Simulation summary

SrB4O7 in Pmn21 by LAK → lattice constant a 10.761 Å, lattice constant b 4.451 Å, lattice constant c 4.260 Å [experimental value: a = 10.706, b = 4.431, c = 4.237 Å (diffraction, on the paper's own axes)]
AlNa2H5 in P4/mmm, No. 123 by AM05 → calculated band gap 1.76 eV
In2IrCe in Cmcm, No. 63 by r²SCAN → electrons per atom (filled shells, In 5s) 1.1, band centre from the Fermi level (filled shells, In 5s) -6.18 eV, electrons per atom (filled shells, In 5p) 2.0, band centre from the Fermi level (filled shells, In 5p) -3.07 eV
NaAgCd2In2S6 in Pc, 2 + 2 superlattice by HSE → volume 25.7 Å³ per atom